compound & method & α_V/3 (300 K, full QHA, HSE06) [10⁻⁶/K] & measured \\
\hline
chalcopyrite CuInTe2 & fully quasi-harmonic phonons in HSE06 (with r2SCAN's k-mesh correction) & 11.3 & linear thermal expansion coefficient = 8.6 10⁻⁶/K (300 K, quoted from Petrov and Shtrum) \\